Calculated properties

tetragonal GaBP2 (#115), external pressure of 3 GPa by PBEsol -> min. optical phonon freq. at Γ (imag. as negative) 159.1 cm^-1, mean phonon thermal conductivity κ_ph at a temperature of 300 K 86.23 W/m-K, phonon thermal conductivity perpendicular to the c-axis at 300 K 95.98 W/m-K, c-axis phonon thermal conductivity κ_ph at T = 300 K 66.73 W/m-K, lattice thermal conductivity (κ_xx + κ_yy + κ_zz)/3 at 300 K with one isotope per element 95.00 W/m-K
monoclinic La2MnGaO6 (#12) by r2SCAN+U (remark: the magnetic order is undecided) -> magnetic moment per atom 0.40 μ_B/atom
LuCuS2 (P3m1) by r2SCAN -> atomic volume 19.4 Å³ per atom; vs experimental value: LuCuS2 (Pnma): volume 20.06 Å³/atom (diffraction)
CsSn2Br5 (I4/mcm) by r2SCAN+rVV10 -> calculated band gap 2.61 eV; vs experimental value: band gap 3.3 eV (powder, diffuse reflectance)
tetragonal Na2LiSb (#129) by r2SCAN+rVV10 -> magnetic moment per atom 0.00 μ_B/atom
orthorhombic CsBeBr3 (#71) by r2SCAN+rVV10 -> atomic volume 31.9 Å³ per atom
TlCdCl3 (Pnma) by r2SCAN -> volumetric mass density 5.27 g/cm³, formation energy ΔE_cp relative to the most competing phases -21 meV/atom, crystal binding energy relative to isolated atoms 2.74 eV/atom; vs experimental value: TlCdCl3 (phase not stated): density 5.31 g/cm³
orthorhombic LuBiS2I2 (#59) by r2SCAN+D4 -> atomic volume 34.7 Å³ per atom
tetragonal ordered Sr0.5Ca0.5HfO3 (#123) by PBE+U -> calculated E_g (direct) 4.053 eV
LaNi2RuB2 (Cmmm) by r2SCAN -> atomic volume 12.2 Å³ per atom
HfZr2Zn (P4/mmm) by PBEsol -> logarithmic average phonon frequency ω_log 11.4 meV, intrinsic London penetration depth 58 nm, ξ_clean 67 nm, superconducting gap variation over the Fermi surface 25 %, λ × mean-squared phonon energy 155 meV²
rhombohedral Sb2Se3, atomically thin sheet, 3 ML by HSE06 -> calculated E_g (direct) 0.382 eV; vs experimental value: bulk Sb2Se3 (orthorhombic, Pnma): smallest direct gap 1.17 eV (298 K)